First-principles data

At the r²SCAN+rVV10 level, Co2GeTa4Se12 [C2/m] shows an energy above hull of 44 meV/atom, a cohesive energy of 4.89 eV/atom, a states at Fermi level of 0.13 per eV per atom, an unenhanced Sommerfeld coefficient of 5.7 mJ/(mol K²), a density of 7.44 g/cm³ and a formation energy with spin-orbit coupling of -0.685 eV/atom.
According to DFT (r2SCAN), Ti2Cu4Zn [Immm] has an energy above hull of 81 meV/atom, a cohesive energy of 3.86 eV/atom, a states at Fermi level of 0.56 per eV per atom, an unenhanced Sommerfeld coefficient of 9.17 mJ/(mol K²) and a density of 7.49 g/cm³.
According to DFT (r2SCAN), AuSnSe2 [R-3m] has an energy above hull of 125 meV/atom, a cohesive energy of 3.13 eV/atom, a states at Fermi level of 0.21 per eV per atom, an unenhanced Sommerfeld coefficient of 2.00 mJ/(mol K²), a density of 8.64 g/cm³ and a formation energy with spin-orbit coupling of -0.176 eV/atom.
According to r²SCAN+rVV10, Ba4Sn2Bi5 [P2/m] has an energy above hull of 38 meV/atom, a cohesive energy of 3.41 eV/atom, a states at Fermi level of 0.46 per eV per atom, an unenhanced Sommerfeld coefficient of 11.9 mJ/(mol K²), a density of 7.37 g/cm³ and a formation energy with spin-orbit coupling of -0.831 eV/atom.
At the DFT (r2SCAN) level, NdMgSn [I4/mmm] (remark: 4f levels left out) shows an energy above hull of 0.0 meV/atom, a states at Fermi level of 0.39 per eV per atom, an unenhanced Sommerfeld coefficient of 2.76 mJ/(mol K²), a density of 5.81 g/cm³ and a formation energy with spin-orbit coupling of -0.703 eV/atom.
According to DFT (r2SCAN), SrCaGa4 [Imm2] has an energy above hull of 43 meV/atom, a cohesive energy of 3.10 eV/atom, a states at Fermi level of 0.17 per eV per atom, an unenhanced Sommerfeld coefficient of 2.40 mJ/(mol K²) and a density of 5.06 g/cm³.
At the DFT (r2SCAN) level, ZrNiRu2B [P4/mmm] shows an energy above hull of 25 meV/atom, a cohesive energy of 6.33 eV/atom, a states at Fermi level of 0.25 per eV per atom, an unenhanced Sommerfeld coefficient of 2.90 mJ/(mol K²) and a density of 9.16 g/cm³.
According to DFT (r2SCAN), La2PtGe3 [Pmm2] has an energy above hull of 26 meV/atom, a cohesive energy of 5.22 eV/atom, a states at Fermi level of 0.39 per eV per atom, an unenhanced Sommerfeld coefficient of 5.52 mJ/(mol K²), a density of 8.21 g/cm³ and a formation energy with spin-orbit coupling of -1.022 eV/atom.
According to DFT (r2SCAN), TaV2B6 [P6/mmm] has an energy above hull of 37 meV/atom, a cohesive energy of 6.78 eV/atom, a states at Fermi level of 0.42 per eV per atom, an unenhanced Sommerfeld coefficient of 8.91 mJ/(mol K²), a density of 7.75 g/cm³ and a formation energy with spin-orbit coupling of -0.727 eV/atom.
According to DFT (r2SCAN), MgAg4Au [C2/m] has an energy above hull of 58 meV/atom, a cohesive energy of 2.91 eV/atom, a states at Fermi level of 0.27 per eV per atom, an unenhanced Sommerfeld coefficient of 3.78 mJ/(mol K²), a density of 10.4 g/cm³ and a formation energy with spin-orbit coupling of -0.146 eV/atom.
According to DFT (r2SCAN), BaPdPbSn2 [I4mm] has an energy above hull of 12 meV/atom, a cohesive energy of 3.72 eV/atom, a states at Fermi level of 0.37 per eV per atom, an unenhanced Sommerfeld coefficient of 4.40 mJ/(mol K²), a density of 8.10 g/cm³ and a formation energy with spin-orbit coupling of -0.628 eV/atom.
According to DFT (r2SCAN), Mg6ZnBi [Amm2] has an energy above hull of 119 meV/atom, a cohesive energy of 1.77 eV/atom, a states at Fermi level of 0.35 per eV per atom, an unenhanced Sommerfeld coefficient of 6.56 mJ/(mol K²), a density of 3.91 g/cm³ and a formation energy with spin-orbit coupling of -0.004 eV/atom.
According to DFT (r2SCAN), Ba2Ru2As2N [C2/m] has an energy above hull of 18 meV/atom, a cohesive energy of 4.69 eV/atom, a states at Fermi level of 0.46 per eV per atom, an unenhanced Sommerfeld coefficient of 7.56 mJ/(mol K²) and a density of 6.95 g/cm³.
At the DFT (r2SCAN) level, Ta6VPd [I4/mmm] shows an energy above hull of 71 meV/atom, a cohesive energy of 7.12 eV/atom, a states at Fermi level of 0.74 per eV per atom, an unenhanced Sommerfeld coefficient of 14.00 mJ/(mol K²), a density of 15.12 g/cm³ and a formation energy with spin-orbit coupling of -0.063 eV/atom.
According to DFT (r2SCAN), HoCd3 [Cmcm] has an energy above hull of 0.0 meV/atom, a states at Fermi level of 0.43 per eV per atom, an unenhanced Sommerfeld coefficient of 4.00 mJ/(mol K²) and a density of 9.09 g/cm³.
According to DFT (r2SCAN), BaCu3Si2 [C2/m] has an energy above hull of 66 meV/atom, a cohesive energy of 4.08 eV/atom, a states at Fermi level of 0.33 per eV per atom, an unenhanced Sommerfeld coefficient of 4.74 mJ/(mol K²) and a density of 5.62 g/cm³.
At the DFT (r2SCAN) level, RhPt8 [I4/mmm] shows an energy above hull of 0.0 meV/atom, a cohesive energy of 5.66 eV/atom, a states at Fermi level of 1.19 per eV per atom, an unenhanced Sommerfeld coefficient of 25.38 mJ/(mol K²), a density of 20.18 g/cm³ and a cohesive energy with spin-orbit coupling of 5.17 eV/atom.
At the DFT (r2SCAN) level, ScIrZn [Cmcm] shows an energy above hull of 64 meV/atom, a cohesive energy of 4.96 eV/atom, a states at Fermi level of 0.53 per eV per atom, an unenhanced Sommerfeld coefficient of 3.78 mJ/(mol K²), a density of 10.02 g/cm³ and a formation energy with spin-orbit coupling of -0.743 eV/atom.
According to DFT (r2SCAN), Pd8SnTe2 [Cm] has an energy above hull of 32 meV/atom, a cohesive energy of 4.03 eV/atom, a states at Fermi level of 0.35 per eV per atom, an unenhanced Sommerfeld coefficient of 9.1 mJ/(mol K²), a density of 10.71 g/cm³ and a formation energy with spin-orbit coupling of -0.332 eV/atom.
At the DFT (r2SCAN) level, Y4PdAg2Ga [R-3m] shows an energy above hull of 23 meV/atom, a cohesive energy of 4.20 eV/atom, a states at Fermi level of 0.63 per eV per atom, an unenhanced Sommerfeld coefficient of 11.84 mJ/(mol K²) and a density of 6.76 g/cm³.
At the DFT (r2SCAN) level, Ni3S2 [P-421m] shows an energy above hull of 40 meV/atom, a cohesive energy of 4.37 eV/atom, a states at Fermi level of 0.67 per eV per atom, an unenhanced Sommerfeld coefficient of 7.85 mJ/(mol K²) and a density of 5.98 g/cm³. Measurements on Ni3S2 (R32) find a cohesive energy of 4.3 eV per atom and a Sommerfeld coefficient of 8.1 mJ/(mol K²) (at low temperatures, by heat-pulse calorimetry). Measurements on Ni3S2 (heazlewoodite, R32) find a density of 5.82 g/cm³ (measured specific gravity, natural mineral).
According to DFT (r2SCAN), TiPd4Zn3 [Pmma] has an energy above hull of 20 meV/atom, a cohesive energy of 3.78 eV/atom, a states at Fermi level of 0.36 per eV per atom, an unenhanced Sommerfeld coefficient of 6.72 mJ/(mol K²) and a density of 9.71 g/cm³.
According to DFT (r2SCAN), CaMnOsP2 [I-4m2] has an energy above hull of 88 meV/atom, a cohesive energy of 4.82 eV/atom, a states at Fermi level of 0.41 per eV per atom, an unenhanced Sommerfeld coefficient of 4.80 mJ/(mol K²), a density of 7.32 g/cm³ and a formation energy with spin-orbit coupling of -0.766 eV/atom.
At the DFT (r2SCAN) level, Mg3ZnBi [P21/m] shows an energy above hull of 88 meV/atom, a cohesive energy of 1.90 eV/atom, a states at Fermi level of 0.27 per eV per atom, an unenhanced Sommerfeld coefficient of 3.15 mJ/(mol K²), a density of 5.02 g/cm³ and a formation energy with spin-orbit coupling of -0.109 eV/atom.